First-principles data

1. Sr2Ga2SiO7 in P21, at 300 K: r2SCAN meta-GGA phonon frequency at 50% of cumulative κ_lat (grain size 100 nm) 57 cm⁻¹, phonon frequency at 90% of cumulative κ_lat (grain size 100 nm) 197 cm⁻¹
2. Tb3Au3Ga8 in Immm: r2SCAN meta-GGA per-atom electron population of the occupied Ga(4p) states 2.3, barycentre of the filled part of the Ga 4p band referenced to the Fermi energy -4.10 eV
3. AgAuP3 in C2/m, conduction electrons: r2SCAN with spin–orbit coupling (remark: The undoped crystal's own electrons and holes change the coefficient by 10 μV/K or more up to 10¹⁸ per cm³ at 300 K, up to 10¹⁹ at 600 K and up to 10¹⁹ at 900 K, and the second set's often at heavier doping and lower temperature too. Those values hang on the gap, and on giving electrons and holes the same relaxation time. r2SCAN usually makes a gap too narrow. HSE06 gives these bands a gap of 0.56 eV) largest ratio of power factor to scattering time at 300 K with a thermopower of at least 100 μV/K in magnitude 3.8 ×10¹⁰ W/(m K² s), largest ratio of power factor to scattering time at 600 K with a thermopower of at least 100 μV/K in magnitude 10 ×10¹⁰ W/(m K² s), largest ratio of power factor to scattering time at 900 K with a thermopower of at least 100 μV/K in magnitude 40 ×10¹⁰ W/(m K² s)
4. Pd3AgTe in P2_1/m: r2SCAN meta-GGA maximum ρλ over the transport axes 36.9 ×10⁻¹⁶ Ω m²
5. (11-20)-oriented Ti4C2GeSn surface in P-6m2, 6.2-Å-thick slab: r2SCAN meta-GGA surface energy 2.29 J/m^2
6. HfZn in P4/nmm: DFT (PBEsol) volume per atom 17.5 Å³ per atom
7. SrLa3Mn4O12 in Im-3m: r2SCAN+U Fermi-level density of states 0.077 per eV per atom
8. Sc5Rh4Ir in P4/mmm: r2SCAN meta-GGA d_NN(Sc–Rh) 2.77 Å, d_NN(Sc–Ir) 2.78 Å
9. CaAgBi in P6_3mc: PET-OMat-S (machine-learned potential) ΔH_f -0.55 eV atom⁻¹
10. C13H20N2O (prilocaine) in P-1, H vacancy, Wyck. 2i, x/a = 0.09, y/b = 0.23, z/c = 0.51: HSE06 hybrid DFT transition level ε(0/+) measured from the VBM 0.84 eV, transition level ε(0/+) measured down from the CBM 4.44 eV, transition level ε(−/0) measured from the VBM 3.99 eV, transition level ε(−/0) measured down from the CBM 1.29 eV
11. GdB6 in Pm-3m: vdW-DF2 polycrystalline shear modulus G 99.3 GPa, isotropic Young's modulus 247 GPa, Poisson's ratio (polycrystalline average) 0.244, second-order elastic constant C11 436 GPa, second-order elastic constant C12 23.5 GPa, second-order elastic constant C13 23.5 GPa; vs experiment: Young's modulus = 209 GPa (polycrystal, 96.7% dense), C11 = 467 GPa (single crystal, 200 K, ultrasonic), C12 = 51 GPa (single crystal, 200 K, ultrasonic)
12. CsGeTaS5 in P-1: r2SCAN meta-GGA shear modulus G 10 GPa, Young's modulus E 26 GPa
13. Ta2O5 (tantala) in C2/m: r2SCAN meta-GGA volume per atom 17.5 Å³ per atom; vs experiment: Ta2O5 (Pmmm): volume = 12.73 Å³/atom (diffraction)
14. MoTeSe in P6_3mc: optB86b-vdW D_calc 7.36 g/cc, energy relative to competing phases 21 meV/atom
15. Na3AsS3 in P213, Se on As's site: r2SCAN with HSE06 band edges (remark: further charges may be stable) transition level ε(−/0) measured from the VBM 1.84 eV, transition level ε(−/0) measured down from the CBM 1.59 eV
16. HfTiAsP in P63mc: DFT (PBEsol) ΔH_f -1.23 eV atom⁻¹